Computed values

## L12 Cu3Pd, biaxial ε∥ = -0.8%, (001) plane
GGA-PBEsol results
resistivity ρ at 300 K: 2.6 uOhm cm

## C15 ScAl2 (Fd-3m)
r²SCAN results
resistivity ρ at 300 K: 16.5 uOhm cm

## AlB2-type ScB2, external pressure of 1.5 GPa
GGA-PBEsol results
resistivity ρ at 300 K: 7.6 uOhm cm
lab value: ScB2 (P6/mmm) at ambient pressure: resistivity = 15 μΩ cm (295 K)

## Tl2YbSr2H2 (I4/mmm, #139)
GGA-PBEsol results
resistivity ρ at 300 K: 25.0 uOhm cm

## GaMg4Sr (Cmcm, #63)
r²SCAN results
resistivity ρ at 300 K: 18.6 uOhm cm

## ZrTaSi (Ima2)
GGA-PBEsol results
resistivity ρ at 300 K: 26.4 uOhm cm

## AlTi2C MAX phase (P63/mmc, #194)
r²SCAN results
resistivity ρ at 300 K: 11.1 uOhm cm
lab value: resistivity = 22.7 μΩ cm (ceramic)

## Ta (Im-3m)
r²SCAN results
resistivity ρ at 300 K: 14.4 uOhm cm
lab value: resistivity = 13.5 μΩ cm (298 K)

## IrMgLi2Si (R3m, #160)
GGA-PBEsol results
resistivity ρ at 300 K: 10.9 uOhm cm

## ZrVN (P4/nmm)
GGA-PBEsol results
resistivity ρ at 300 K: 14.4 uOhm cm

## NbTa2CN2 (P-6m2, #187)
r²SCAN results
resistivity ρ at 300 K: 23.7 uOhm cm

## Cd2MgSc (Fm-3m, #225)
r²SCAN results
resistivity ρ at 300 K: 10.0 uOhm cm

## RuAl2 (P4/mmm)
GGA-PBEsol results
resistivity ρ at 300 K: 7.7 uOhm cm

## purple plague (AuAl2) (Fm-3m), -1% biaxial strain in the (001) plane
GGA-PBEsol results
resistivity ρ at 300 K: 5.8 uOhm cm
lab value: unstrained AuAl2 (Fm-3m): resistivity = 8 μΩ cm (295 K, quoted from Jan et al.)

## RuGaAl (P4/mmm)
GGA-PBEsol results
resistivity ρ at 300 K: 48.7 uOhm cm

## WGeSi (I4mm, #107)
r²SCAN results
resistivity ρ at 300 K: 14.0 uOhm cm